Ca3TiO5 in I4/mcm, No. 140 was studied in G0W0@r2SCAN, where its one-shot GW band gap equals 5.35 eV.
Measurements on Er3GaS6 (Cmc21) find a band gap of 3.08 eV (powder, optical absorption edge). Er3GaS6 in Cmc21, No. 36 was studied in HSE06 (remark: 4f levels left out), where its calculated electronic band gap equals 3.09 eV.
In3Al2P3Sb2 in R3m was studied in PBEsol, where its softest optical mode frequency at q = 0 (negative if unstable) equals 28.39 cm⁻¹.
Y2IrPd3Ga4 in P-4m2, No. 115 was studied in r²SCAN, where its free-carrier plasma energy without interband screening equals 4.79 eV, its smallest principal Drude plasma energy ħω_p equals 4.05 eV, its energy of the lowest-lying plasmon equals 13.83 eV, its localized surface plasmon resonance quality factor −ε1/ε2 at 633 nm equals 0.51, its solar energy absorption of an opaque layer equals 36 % and its visible light transmittance of a 10 nm film equals 34 %.